{"formula": "kawazulite (Bi2Te2Se)", "xc": "HSE06+D3", "cell length a [Å]": 4.290, "lattice parameter c [Å]": 30.66, "crystallographic density D_x [g/cm3]": 7.668, "mean NN distance [Å]": 3.040, "minimum first-shell distance around Se [Å]": 3.088, "maximum distance from Se to its first-shell neighbors [Å]": 3.088, "measured": "a = 4.284, c = 29.669 Å (X-ray diffraction), density = 8.08 g/cm³ (kawazulite, calculated from X-ray cell)"}
{"formula": "Mo2MnGaN", "sg": "P4/mmm", "xc": "DFT (r2SCAN)", "n(Mo 4d) per atom summed over filled states": 5.1, "barycentre of the filled part of the Mo 4d band referenced to the Fermi energy [eV]": -2.74, "n(Mn 3d) per atom summed over filled states": 5.6, "barycentre of the filled part of the Mn 3d band referenced to the Fermi energy [eV]": -2.90, "n(Ga 4s) per atom summed over filled states": 1.1, "barycentre of the filled part of the Ga 4s band referenced to the Fermi energy [eV]": -7.66}
{"formula": "MoPt3", "sg": "Pmmn", "case": "-1.6% biaxial strain in the (100) plane", "xc": "MEAM (force field)", "remark": "without LO-TO splitting", "highest-frequency Γ mode without LO–TO splitting [cm⁻¹]": 249}
{"formula": "Ga2AlAs3", "sg": "P-3m1", "xc": "PET-MAD-S 1.6 (machine-learned potential)", "V/N [A^3/atom]": 19}
{"formula": "Eu2RhCuIn4", "sg": "Amm2", "xc": "DFT (r2SCAN)", "V/N [A^3/atom]": 23}
{"formula": "CoNiAs(120) surface", "sg": "Amm2", "xc": "DFT (r2SCAN)", "E_surf [J/m²]": 1.1}
{"formula": "C26H24N2O6", "sg": "P-1", "xc": "hybrid DFT (HSE06)", "calculated minimum direct band gap [eV]": 2.73, "calculated E_g (with SOC) [eV]": 2.70}
{"formula": "vanadium dioxide(M1)", "xc": "DFT (r2SCAN)", "largest atom-resolved magnetic moment [μ_B]": 0.86, "magnetization [T]": 0.40, "Fermi-level spin polarization magnitude [%]": 100, "lowest energy among non-FM spin configurations, referenced to FM [meV per magnetic atom]": 54.9}
{"formula": "MoCr2Si6", "sg": "C222", "case": "calculated at 300 K", "xc": "DFT (r2SCAN)", "a-axis lattice thermal conductivity of a single 100 nm grain [W/m-K]": 11, "lattice thermal conductivity κ_L of an individual 100 nm crystallite along the b axis [W/m-K]": 12, "single-grain lattice thermal conductivity κ_l (c axis, 100 nm grain) [W/m-K]": 14}
{"formula": "AgCrSe2", "sg": "R-3m", "xc": "r2SCAN shifted to the HSE06 gap", "refractive index extrapolated to infinite wavelength": 3.55, "clamped-ion dielectric permittivity ε(∞)": 12.6, "refractive index at 589 nm": 3.68, "optical anisotropy Δn in the long-wavelength limit": 0.307, "birefringence at 589 nm": 0.418, "direct-transition absorption onset at α = 1 × 10⁴ cm⁻¹ [eV]": 1.54}
{"formula": "NH4H2PO3", "sg": "P2_1/c", "xc": "r2SCAN+rVV10", "NN H–O separation [Å]": 1.00, "NN N–H separation [Å]": 1.03, "NN H–P separation [Å]": 1.40, "NN P–O separation [Å]": 1.51}
{"formula": "TaNi14Cu", "sg": "P4/mmm", "xc": "DFT (r2SCAN)", "principal EFG component V_zz at the Ta site [×10²¹ V/m²]": -6.00, "quadrupole asymmetry parameter for tantalum": 0.00, "absolute value of the nuclear quadrupole coupling constant of tantalum [MHz]": 460, "highest ν_NQR(Ta) [MHz]": 98.5, "principal EFG component V_zz at the Cu site [×10²¹ V/m²]": 0.12, "quadrupole asymmetry parameter for copper": 0.00}
{"formula": "CaF2-type platinum dialuminide", "xc": "DFT (PBEsol)", "lowest ω_opt(Γ) (< 0 if imaginary) [cm⁻¹]": 238.0}
{"formula": "C16H11ClN2O4", "sg": "P-1", "xc": "hybrid DFT (HSE06)", "calculated minimum direct band gap [eV]": 3.13, "calculated E_g (with SOC) [eV]": 3.09}
{"formula": "C32H24N2O14Rh2", "sg": "P-1", "xc": "r2SCAN+rVV10", "n(N 2p) per atom summed over filled states": 3.2, "mean energy of the filled nitrogen 2p states measured from the valence band edge [eV]": -5.68, "n(H 1s) per atom summed over filled states": 0.7, "mean energy of the filled hydrogen 1s states measured from the valence band edge [eV]": -6.67, "n(Rh 4d) per atom summed over filled states": 7.6, "mean energy of the filled rhodium 4d states measured from the valence band edge [eV]": -1.81}
{"formula": "amorphous InGaZnO4", "case": "W on In's site, mean over sites", "xc": "hybrid DFT (HSE06)", "remark": "this method missed its lab check; a learned potential made the glass", "vertical trap level above the valence band edge for q = +2 → +3 [eV]": 1.11, "vertical (Franck–Condon) +2 → +3 transition level below the CBM [eV]": 1.58, "vertical trap level above the valence band edge for q = +1 → +2 [eV]": 1.76, "vertical (Franck–Condon) +1 → +2 transition level below the CBM [eV]": 0.89}
{"formula": "baddeleyite (zirconium dioxide)", "case": "Ca–Si complex (Ca_Zr–Si_Zr)", "xc": "hybrid DFT (HSE06)", "metastable (-1/-2) defect level above the top of the valence band [eV]": 1.25, "metastable (-1/-2) defect level below the bottom of the conduction band [eV]": 3.96}
{"formula": "Y2Rh2Zn3", "sg": "C2/m", "xc": "DFT (r2SCAN)", "E_form [eV atom⁻¹]": -0.7}
{"formula": "Mn2Al", "sg": "I4/mmm", "xc": "PET-OMat-S (machine-learned potential)", "bulk elastic modulus [GPa]": 204}
{"formula": "P6_3/mmc Re(10-10) covered by Cmcm HfTe5(010)", "xc": "r2SCAN+rVV10", "work of separation [J/m²]": 1.81, "d_min (film–substrate) [Å]": 2.63, "contact potential difference Φ(HfTe5) − Φ(Re) [eV]": -0.05}
{"formula": "Fm-3m NbN(100) covered by P3_121 IrGe4(10-11)", "xc": "r2SCAN+rVV10", "work of separation [J/m²]": 1.76, "d_min (film–substrate) [Å]": 2.15, "contact potential difference Φ(IrGe4) − Φ(NbN) [eV]": 1.50}
{"formula": "Sc4Ge4NO2F27", "sg": "P1", "xc": "r2SCAN+rVV10", "crystallographic density D_x [g/cm3]": 2.97, "cohesive energy per atom [eV atom⁻¹]": 4.87}
{"formula": "LaRhIrO6", "sg": "P-31c", "case": "calculated at 300 K", "xc": "DFT (r2SCAN)", "a-axis lattice thermal conductivity of a single 100 nm grain [W/m-K]": 4.2, "lattice thermal conductivity κ_L of an individual 100 nm crystallite along the b axis [W/m-K]": 4.2, "single-grain lattice thermal conductivity κ_l (c axis, 100 nm grain) [W/m-K]": 3.2}
{"formula": "RbSc5Te8", "sg": "C2/m", "xc": "HSE06 + SOC", "S (undoped, 600 K) [μV/K]": 175, "S (undoped, 900 K) [μV/K]": 126}
{"formula": "SrMg4Ag2", "sg": "P42/mnm", "case": "(001) surface, 11.4 Å film", "xc": "HSE12s", "remark": "doubtful: it includes the strain energy of another functional's geometry", "E_surf [J/m²]": 0.8}
{"formula": "amorphous Co59B35Sc6", "xc": "DFT (r2SCAN)", "remark": "a learned potential made the glass", "dens. [g/cm3]": 7.265, "E_form [eV atom⁻¹]": -0.117}
{"formula": "Zr3CoGa3", "sg": "C2/m", "xc": "DFT (r2SCAN)", "logarithmic derivative of the magnetic moment with respect to volume": 2.12, "bulk modulus [GPa]": 122}
{"formula": "Cu3Ta7O19", "sg": "P6_3/m", "case": "vacancy on the O sublattice (V_O), 4e site (0, 0, 0.16)", "xc": "r2SCAN with HSE06 band edges", "remark": "further charges may be stable", "emission FWHM at 300 K for hole capture in charge state +1 [eV]": 0.58}
{"formula": "VNiSb", "sg": "P4/nmm", "xc": "DFT (r2SCAN)", "principal EFG component V_zz at the V site [×10²¹ V/m²]": 0.23, "quadrupole asymmetry parameter for vanadium": 0.00, "absolute value of the nuclear quadrupole coupling constant of vanadium [MHz]": 0.288, "highest ν_NQR(V) [MHz]": 0.062, "principal EFG component V_zz at the Ni site [×10²¹ V/m²]": -0.62, "quadrupole asymmetry parameter for nickel": 0.00}
{"formula": "(SF6)(SeF6)11", "sg": "P-3", "xc": "optB86b-vdW", "crystallographic density D_x [g/cm3]": 3.24, "energy above the convex hull of competing phases [meV/atom]": 1}
{"formula": "Zr2CrB6", "sg": "P6/mmm", "xc": "DFT (r2SCAN)", "L* (CIELAB colour)": 74, "CIELAB a* (+ red, − green)": -2, "b* value": 0.00, "CIELAB chroma": 2}
{"formula": "TiV4Si3", "sg": "I4/mcm", "xc": "DFT (r2SCAN)", "principal EFG component V_zz at the Ti site [×10²¹ V/m²]": 5.78, "quadrupole asymmetry parameter for titanium": 0.00, "absolute value of the nuclear quadrupole coupling constant of titanium [MHz]": 34.5, "highest ν_NQR(Ti) [MHz]": 7.40, "principal EFG component V_zz at the V site [×10²¹ V/m²]": 0.95, "quadrupole asymmetry parameter for vanadium": 0.27}